Simulation summary

Task: estimate the r2SCAN meta-GGA result for Yb2Ru2O7 (space group Fd-3m).
Answer: maximum spin moment within an atomic sphere 1.23 μ_B, average spin splitting within 1 eV below the valence band maximum 0.052 eV, avg. spin splitting (CBM to CBM + 1 eV) 0.051 eV and highest degree of spin polarisation of an electric current 25 %
When Yb2Ru2O7 (Fd-3m) is measured, the ordered moment is 2.03 μB (for Yb, at 1.4 K, by neutron diffraction, on a powder).

Q: What does r2SCAN meta-GGA give for Zr3Fe4Ge4 (space group Immm)?
A: The maximum spin moment within an atomic sphere is 2.43 μ_B and the energy of the lowest competing magnetic order relative to the lowest altermagnetic order is -10 meV per magnetic atom.